Calculated properties

## C6H6F4N4O8 (space group P2_1/c)
r2SCAN+rVV10 results
volume per atom: 9.8 A^3/atom
experiment: volume 10.50 Å³/atom (293 K, diffraction)

## LiMgCd3InO6 (space group C2/c)
DFT-r2SCAN results
volume per atom: 11.7 A^3/atom

## Rb2GeF6 (space group I-42m)
DFT-r2SCAN results
volume per atom: 23.1 A^3/atom
experiment: Rb2GeF6 (P63mc): volume 16.35 Å³/atom (diffraction)

## Sr3AgGa3 (space group C2/m)
DFT-r2SCAN results
volume per atom: 28.6 A^3/atom